{"formula": "Na7Au5S6 (Pbcn, Z = 4, diffraction)", "source": "experimental", "unit cell volume [Å³]": 1630}
{"formula": "NaMn6P7O24 (P21/m, 76 atoms per cell, 293 K, diffraction)", "source": "experimental", "unit cell volume [Å³]": 891}